compound & symmetry & system & experiment & functional & remark & result \\
\hline
rock-salt GaN & Fm-3m & -2% biaxial strain in the (111) plane & unstrained GaN (F-43m): highest zone-centre phonon 552 cm⁻¹ & DFT (LDA) & doubtful: the pseudopotential, basis or grid may have caused an error; without LO-TO splitting & highest optical phonon frequency at Γ 360 cm-1 \\
Tb$_2$O$_2$Te (101) contacted by Ag (111), lattice match 4 & - & - & - & r2SCAN+rVV10 with HSE06 band edges & this method failed a lab check: a barrier's change between two metals on one substrate; 4f levels left out & n-type SBH 1.05 eV; p-type SBH 0.716 eV \\
CuAl$_2$ (110)/Pb$_2$OClF (010) & - & - & - & r2SCAN+rVV10 & - & closest atomic contact across the interface 2.26 Å; interface dipole (ID) 0.02 eV \\
Hf2Fe3Si & P63/mmc & - & - & DFT (r2SCAN) & - & volumetric mass density 10.80 g/cm³; energy relative to competing phases -13 meV per atom; cohesive energy of the solid 5.71 eV atom⁻¹; density of states at the Fermi level 0.35 per eV per atom \\
LaPt2Si2 & P4/nmm & - & - & DFT (r2SCAN) & - & modulus of elasticity in shear 57 GPa; tensile modulus 151 GPa \\
a-Hf$_{0.75}$Si$_{0.25}$O$_{0.8}$N$_{0.8}$ & - & - & - & r2SCAN+rVV10 & a learned potential made the glass & c$_v$ (harmonic, 500 K) 0.339 J/(g K); c$_v$ (harmonic, 600 K) 0.353 J/(g K) \\
NiPtS$_4$ & P2/m & - & - & r2SCAN+rVV10 & - & average on-site force constant of Ni 264 N/m; average on-site force constant of Pt 357 N/m; average on-site force constant of S 162 N/m \\
Ca$_8$Pt$_2$Ga & C2/m & - & - & DFT (r2SCAN) & - & principal component of the electric field gradient at the gallium site 0.99 ×10²¹ V/m²; Ga-site field-gradient asymmetry parameter 0.71; unsigned quadrupole coupling constant (QCC) of Ga 4.10 MHz; frequency of the uppermost Ga NQR line 2.22 MHz \\
TaB$_2$ (0001)/LaTaO$_4$ (100) & - & - & - & r2SCAN+rVV10 & - & closest atomic contact across the interface 2.05 Å; interface dipole (ID) 2.59 eV \\
Ga$_5$NP$_2$As$_2$ & Imm2 & neutral V$_\text{P}$, 30-atom cell, chemical potentials of the pure elements & - & r2SCAN+D3(BJ)-ATM+SOC & doubtful: it includes the strain energy of another functional's geometry & energy of formation 3.5 eV \\
BaFe2Ga9 & P6/mmm & - & - & DFT (r2SCAN) & - & Ba 5d PDOS at E$_F$ (states/eV/Ba atom) 0.082; Fe 3d PDOS at E$_F$ (states/eV/Fe atom) 0.58; Ga 4s PDOS at E$_F$ (states/eV/Ga atom) 0.016; Ga 4p PDOS at E$_F$ (states/eV/Ga atom) 0.093 \\
orthorhombic inverse perovskite Ca$_3$SiO(010) slab & Pnma & outermost layer a half layer of Ca, subsurface O, from the bulk band edges & - & hybrid DFT (HSE06) & The ionisation energy lies outside the usual range, so it may be wrong & surface ionisation energy 1.6 eV \\